Cu3Si (tricopper silicide) [#139]
functional: r²SCAN
bulk modulus K: 164 GPa

intermetallic Th2Be [#140]
functional: r²SCAN
bulk modulus K: 69 GPa

In2NSb [#115]
functional: PBE
calculated bandgap energy: 0.00 eV

cesium gallium sulfide (CsGaS3) [#9], temperature: 300
functional: Boltzmann equation in PET-MAD, on a structure that the potential relaxed and DFT didn't
Tr(κL)/3 at 300 K (BTE, ML interatomic potential): 0.38 W m⁻¹ K⁻¹
highest principal lattice thermal conductivity at 300 K from the Peierls–Boltzmann equation with a machine-learned force field: 0.59 W m⁻¹ K⁻¹
smallest principal value of the MLIP-based BTE lattice thermal conductivity tensor at 300 K: 0.25 W m⁻¹ K⁻¹
κph anisotropy ratio (max/min, 300 K, MLFF + BTE): 2.38
directionally averaged lattice thermal conductivity κL of the isotopically pure crystal at 300 K from the phonon BTE with an ML potential: 0.38 W m⁻¹ K⁻¹
mean frequency-normalised phonon linewidth at 300 K from MLIP-based Boltzmann transport: 7.1 %

sodium lead bismuth chloride (NaPbBiCl6) [#174]
functional: r2SCAN+rVV10
ΔEf: -1.50 eV atom⁻¹

lutetium gold germanide (LuAuGe) [#186], at 12 GPa
functional: PBEsol
volume per atom: 17.7 A^3/atom
lab value: LuAuGe (P63mc) at ambient pressure: volume = 19.68 Å³/atom (diffraction)

NaAu(SO4)2 [P21/c]
functional: r²SCAN
calculated density: 4.17 g/cm3
E_compound − E_competing phases: -27 meV per atom
atomization energy per atom: 4.05 eV atom⁻¹

cesium tin chloride (CsSn2Cl5) [#46]
functional: r2SCAN+rVV10
magnetization M: 0.00 Bohr magnetons per atom

In2GaAlP4 [I-42m]
functional: r2SCAN's bands and phonons, by Fröhlich's formula
larger of the electron and hole Fröhlich coupling constants, using r2SCAN phonons: 0.30

potassium zinc rhenium nitride (KZn2ReN4) [#121]
functional: HSE06
calculated bandgap energy: 1.54 eV

cubic SrTiO3 [Pm-3m], at 7.5 GPa
functional: r²SCAN
remark: doubtful
harmonic mean of the directional hole effective masses: 1.154 m0

cesium niobium oxide (Cs3NbO4) [#121], no spin
functional: r²SCAN
volume per atom: 26.0 A^3/atom